Compound & Space group & System & Method & Remark & Cell volume per atom [Å^3/atom] & experiment \\
\hline
ordered In$_{0.2}$Al$_{0.8}$N & R$\bar{3}$m, No. 166 & under 4 GPa & SCAN+rVV10 & - & 8.9 & - \\
Mg2ZrO4 & P4122 & - & r2SCAN+U & - & 11.9 & - \\
Mn$_{12}$Fe$_{17}$ & Fmm2, No. 42 & - & r2SCAN & - & 12.7 & - \\
Li4MnGeO6 & C2 & - & r2SCAN+U & - & 8.3 & - \\
Fe$_3$Co$_5$ & Fmmm, No. 69 & - & r2SCAN & - & 11.3 & - \\
Sr4CuO5 & I4/m & - & r2SCAN & - & 15.7 & - \\
MgMo$_2$Au$_3$ & P4/mmm, No. 123 & - & PBEsol & - & 16.1 & - \\
ordered Sc$_{0.375}$In$_{0.375}$Ga$_{0.25}$N & P2/m, No. 10 & - & PET-OMat-S (machine-learned potential) & - & 11.7 & - \\
Cs3RbK2Bi2 & P3m1 & - & PET-MAD-S 1.6 (machine-learned potential) & - & 52.8 & - \\
LiGe & I4$_1$/amd, No. 141 & - & r2SCAN & - & 15.8 & LiGe (I41/a): volume 17.23 Å³/atom (293 K, diffraction) \\
ZrNi$_4$Ag & F$\bar{4}$3m, No. 216 & +2.4% biaxial strain parallel to (001) & r2SCAN & - & 13.3 & - \\
V$_{0.25}$Ta$_{0.75}$ & Im$\bar{3}$m, No. 229 & random solid solution & r2SCAN & - & 17.0 & - \\
WNi3Zn2 & P4/mmm & - & HSE06 & - & 12.2 & - \\
Ag$_2$NaIrH$_6$ & Fm$\bar{3}$m, No. 225 & - & r2SCAN+D3(BJ) & - & 9.6 & - \\
BaZnGa$_2$Al & I$\bar{4}$m2, No. 119 & -2% [001] uniaxial strain & LDA & - & 20.8 & - \\
Mn$_3$P & Cmcm, No. 63 & - & r2SCAN & not the ground state & 13.0 & Mn3P (I-4): volume 12.13 Å³/atom (diffraction) \\
Pt$_3$In$_2$Sn$_2$ & C2/m, No. 12 & - & r2SCAN & - & 20.8 & - \\
PdNb$_2$Se$_6$ & C2/m, No. 12 & -1% biaxial strain parallel to (100) & rVV10 & - & 22.7 & - \\
Mn$_2$NiPt$_9$ & P$\bar{3}$m1, No. 164 & +0.8% biaxial strain parallel to (0001) & PET-OMat-S (machine-learned potential) & - & 15.1 & - \\
Zr2CuAs3 & P-4m2 & - & PET-OMat-S (machine-learned potential) & - & 18.7 & - \\
Pd$_4$Pt$_4$Te & I4/mmm, No. 139 & - & r2SCAN & - & 15.7 & - \\
Na$_2$TlScI$_6$ & R3, No. 146 & - & r2SCAN+rVV10 & - & 38.4 & - \\
Sr$_4$GeS$_5$ & I4/mmm, No. 139 & - & PET-OMAD-S (machine-learned potential) & - & 25.3 & - \\
Sc2SbTe & R-3m & - & PET-OMat-S (machine-learned potential) & - & 25.6 & - \\